Simulation summary

VNbLi2S4 (space group No. 187) by r2SCAN → volume per atom 15.3 Å³ per atom
SeO2 (space group No. 26), (100)-plane biaxial strain: +1.5% by HSE06+D3 → volume per atom 15.3 Å³ per atom; vs experiment: unstrained SeO2 (P42/mbc): volume = 14.65 Å³/atom (173 K, diffraction)
RbKTl2Br3Cl (space group Pm) by PET-MAD-S 1.6 (machine-learned potential) → volume per atom 37.1 Å³ per atom
InCaI3 (space group No. 63) by LDA → volume per atom 36.3 Å³ per atom
In4ZrSc5 (space group No. 123) by r2SCAN → volume per atom 22.6 Å³ per atom
LaFCl2 (space group No. 194) by SevenNet-l3i5+D3(BJ) (machine-learned potential) → volume per atom 23.9 Å³ per atom
PtNi2 (space group No. 12) by r2SCAN → volume per atom 12.4 Å³ per atom
Rh3Mn2Ti (space group No. 123) by r2SCAN → volume per atom 14.3 Å³ per atom
RbGa2Ge (space group I4/mmm) by r²SCAN+rVV10 → volume per atom 32.4 Å³ per atom
Pb2AgLiCl6 (space group No. 146) by LDA → volume per atom 24.0 Å³ per atom
MoCuAl2 (space group Cmmm) by r2SCAN → volume per atom 14.3 Å³ per atom
Ag3K2FrP2 (space group No. 166) by r²SCAN+rVV10 → volume per atom 27.3 Å³ per atom
GaBiAg2O4 (space group No. 164) by MACE-MPA-0 (machine-learned potential) → volume per atom 15.5 Å³ per atom
Rb2BaSnTe4 (space group P212121) by r²SCAN+rVV10 → volume per atom 41.0 Å³ per atom
MoSi2O7 (space group No. 5) by r2SCAN → volume per atom 15.7 Å³ per atom
Zr3BP (space group Cmcm) by r2SCAN → volume per atom 17.5 Å³ per atom